Q: What does r2SCAN+rVV10 give for ordered Hf<sub>0.5</sub>Ti<sub>0.5</sub>Cr<sub>2</sub> (No. 51) (under uniaxial strain of -4.5% in the [100] direction, other dimensions fixed)?
A: The density of states N(E) averaged over approximately E<sub>F</sub> ± 0.4 eV is 0.606 states/eV per atom, the strain energy per atom is 29.03 meV/atom and the σ (uniaxial, tension positive) is -15.37 GPa.

Q: What does DFT (PBEsol) give for Ta2TiN3 (P-62c)?
A: The density of states N(E) averaged over approximately E<sub>F</sub> ± 0.4 eV is 0.259 states/eV per atom, the modulus of rigidity (Hill average) is 180.9 GPa, the modulus of elasticity (Hill average) is 451.9 GPa, the C11 is 526.4 GPa, the C12 is 213.6 GPa and the C13 is 140.2 GPa.

Q: What does HSE06 hybrid DFT give for Co substituting for Sn in Ni3Sn (P63/mmc) (1 in 6)?
A: The density of states N(E) averaged over approximately E<sub>F</sub> ± 0.4 eV is 0.337 states/eV per atom, the spin polarization P close to the Fermi level is -24.95 %, the total magnetic moment per cell is 11.17 μB and the maximum local spin moment is 2.346 μB.

Q: What does SOGGA11 give for Ag1 Cl4 (No. 12)?
A: The density of states N(E) averaged over approximately E<sub>F</sub> ± 0.4 eV is 0.450 states/eV per atom.

Q: What does HSE06+D3(BJ) give for Cu<sub>i</sub>[0] in Cu2 Te1 (No. 12) (simulation box of 24 atoms)?
A: The density of states N(E) averaged over approximately E<sub>F</sub> ± 0.4 eV is 0.151 states/eV per atom.

Task: estimate the AM05 result for Ga1 Mg2 Ru1 (No. 194).
Answer: density of states N(E) averaged over approximately E<sub>F</sub> ± 0.4 eV 0.536 states/eV per atom

Task: estimate the r2SCAN+SOC result for Ga1 Mg1 Ni1 Sr1 (No. 160).
Answer: density of states N(E) averaged over approximately E<sub>F</sub> ± 0.4 eV 0.578 states/eV per atom

Q: What does WC give for V<sub>La</sub>[0] in Cu2 Ga1 La2 (No. 12) (simulation box of 35 atoms)?
A: The density of states N(E) averaged over approximately E<sub>F</sub> ± 0.4 eV is 0.820 states/eV per atom.

Q: What does r2SCAN meta-GGA give for Fe<sub>Ni</sub> (next to 8 Ni and 4 Ti) in Ni13 Ti3 (No. 187) (1-in-39 replacement)?
A: The density of states N(E) averaged over approximately E<sub>F</sub> ± 0.4 eV is 0.765 states/eV per atom, the spin polarization P close to the Fermi level is -54.52 %, the total magnetic moment per cell is 12.1 μB and the maximum local spin moment is 2.640 μB.

Task: estimate the r2SCAN meta-GGA result for Fe6 N2 Si3 (No. 166) (at 6 GPa) (remark: doubtful).
Answer: density of states N(E) averaged over approximately E<sub>F</sub> ± 0.4 eV 0.616 states/eV per atom, spin polarization P close to the Fermi level -18.91 % and maximum local spin moment 3.012 μB

Task: estimate the HSE06 hybrid DFT result for a neutral W vacancy in WPt6In (P4/mmm) (32-atom cell).
Answer: density of states N(E) averaged over approximately E<sub>F</sub> ± 0.4 eV 0.374 states/eV per atom

Task: estimate the DFT (PBEsol) result for ordered Cu<sub>2</sub>Sn<sub>0.5</sub>Ge<sub>0.5</sub>Te<sub>3</sub> (No. 8).
Answer: density of states N(E) averaged over approximately E<sub>F</sub> ± 0.4 eV 0.235 states/eV per atom and mixing energy relative to Cu<sub>2</sub>SnTe<sub>3</sub> and Cu<sub>2</sub>GeTe<sub>3</sub> in the Cm structure 2.461 meV/atom

Q: What does vdW-DF2 give for ZrTiSi4 (Amm2) (1 + 1 superlattice)?
A: The density of states N(E) averaged over approximately E<sub>F</sub> ± 0.4 eV is 0.283 states/eV per atom.

Q: What does r2SCAN+D3(BJ) give for C<sub>N</sub> in Mo3 N1 Pd2 (No. 213) (1-in-4 replacement)?
A: The density of states N(E) averaged over approximately E<sub>F</sub> ± 0.4 eV is 0.554 states/eV per atom.

Q: What does DFT (PBEsol) give for Ba2Co3Rh3Pb4 (P6/mmm) (2 + 2 superlattice)?
A: The density of states N(E) averaged over approximately E<sub>F</sub> ± 0.4 eV is 0.930 states/eV per atom, the spin polarization P close to the Fermi level is -36.64 % and the maximum local spin moment is 0.522 μB.

Q: What does AM05 give for Si<sub>In</sub> (next to 8 In and 4 Sn) in In3 Sn4 (No. 139) (1-in-15 replacement)?
A: The density of states N(E) averaged over approximately E<sub>F</sub> ± 0.4 eV is 0.475 states/eV per atom.

Task: estimate the SG4 result for Sc4Si3 (I-43d).
Answer: density of states N(E) averaged over approximately E<sub>F</sub> ± 0.4 eV 0.514 states/eV per atom

Task: estimate the DFT-LDA result for a neutral Sn-on-Ca antisite in Ca3CoIn3Sn2 (P-62m) (27-atom cell).
Answer: density of states N(E) averaged over approximately E<sub>F</sub> ± 0.4 eV 0.437 states/eV per atom

Task: estimate the HSE06 hybrid DFT result for N<sub>C</sub> (next to 3 Ta and 3 W) in C4 Mo2 Ta1 W1 (No. 156) (1-in-16 replacement).
Answer: density of states N(E) averaged over approximately E<sub>F</sub> ± 0.4 eV 0.235 states/eV per atom

Q: What does DFT (PBEsol) give for ordered Hf<sub>0.5</sub>Zr<sub>0.5</sub>AuAl (No. 38) (remark: doubtful: it relaxed to a cell whose proportions differ from the given one's by over 8%)?
A: The density of states N(E) averaged over approximately E<sub>F</sub> ± 0.4 eV is 0.397 states/eV per atom, the largest normal-mode wavenumber at the simulation cell's Brillouin-zone center is 363.6 cm^-1 and the mixing energy relative to ZrAuAl and HfAuAl in the P-6m2 structure is -8.330 meV/atom.

Task: estimate the r2SCAN+SOC result for In<sub>Sb</sub> in Hf5 Sb3 Zn1 (No. 193) (16.7% In doping).
Answer: density of states N(E) averaged over approximately E<sub>F</sub> ± 0.4 eV 0.475 states/eV per atom

Q: What does WC give for Co2 Mn1 Sn1 (No. 225)?
A: The density of states N(E) averaged over approximately E<sub>F</sub> ± 0.4 eV is 0.428 states/eV per atom, the spin polarization P close to the Fermi level is 53.35 % and the maximum local spin moment is 3.029 μB.
Experimentally, it has an ordered moment of 3.6 μB (L2_1, for Mn).

Q: What does BLYP give for Hf<sub>In</sub> in damiaoite (PtIn<sub>2</sub>) (1-in-16 replacement)?
A: The density of states N(E) averaged over approximately E<sub>F</sub> ± 0.4 eV is 0.453 states/eV per atom.

Q: What does DFT (PBEsol) give for Fe<sub>Ge</sub> in Ge1 Ni2 (No. 194) (1-in-12 replacement)?
A: The density of states N(E) averaged over approximately E<sub>F</sub> ± 0.4 eV is 0.612 states/eV per atom, the spin polarization P close to the Fermi level is -9.24 %, the total magnetic moment per cell is 4.312 μB and the maximum local spin moment is 2.969 μB.

Task: estimate the r2SCAN+D3(BJ) result for V<sub>Ba</sub>[0] (13-fold site) in Ba4 Ga1 O1 (No. 31) (simulation box of 24 atoms) (remark: doubtful: a label or description may not fit the structure that was computed).
Answer: density of states N(E) averaged over approximately E<sub>F</sub> ± 0.4 eV 0.904 states/eV per atom

Task: estimate the HSE06 hybrid DFT result for ordered Hf<sub>0.5</sub>Zr<sub>4.5</sub>Ga<sub>3</sub>O (No. 38) (dopants close together).
Answer: density of states N(E) averaged over approximately E<sub>F</sub> ± 0.4 eV 0.418 states/eV per atom

Q: What does HSE06 hybrid DFT give for ordered In<sub>2.5</sub>Al<sub>0.5</sub>N<sub>2</sub>As (No. 156)?
A: The density of states N(E) averaged over approximately E<sub>F</sub> ± 0.4 eV is 0.108 states/eV per atom.

Q: What does r2SCAN meta-GGA give for Al1 Hf4 Ni1 (No. 97)?
A: The density of states N(E) averaged over approximately E<sub>F</sub> ± 0.4 eV is 1.045 states/eV per atom.

Task: estimate the r2SCAN-L result for Y2VIr3 (R-3m).
Answer: density of states N(E) averaged over approximately E<sub>F</sub> ± 0.4 eV 0.591 states/eV per atom

Task: estimate the DFT (PBEsol) result for La1 Mn2 O7 Sr2 (No. 107) (FM spin arrangement).
Answer: density of states N(E) averaged over approximately E<sub>F</sub> ± 0.4 eV 0.138 states/eV per atom, spin polarization P close to the Fermi level 38.45 % and maximum local spin moment 3.120 μB
When La1 Mn2 O7 Sr2 (bilayer Ruddlesden-Popper, tetragonal, type-A AFM, I4/mmm) is measured, the ordered moment is 2.63 μB (for Mn, 20 K, single crystal neutron diffraction).

Task: estimate the SCAN result for Ag1 Au1 Sn2 (No. 58).
Answer: density of states N(E) averaged over approximately E<sub>F</sub> ± 0.4 eV 0.332 states/eV per atom

Q: What does MGGAC give for Al4 Hf4 Ni1 Pd7 (No. 215)?
A: The density of states N(E) averaged over approximately E<sub>F</sub> ± 0.4 eV is 0.545 states/eV per atom.